* rhombohedral Sr3B2O6 [R-3c, rhombohedral]: a hybrid's calculation of manganese's light (HSE06 ΔSCF on r2SCAN+U's structure, scaled to measurement) emission energy Eem of Mn²⁺ 2.3 eV
* monoclinic TaMgLaCaO6 [Pc, monoclinic]: a hybrid's calculation of manganese's light (HSE06 ΔSCF on r2SCAN+U's structure, scaled to measurement) emission energy Eem of Mn²⁺ 1.553 eV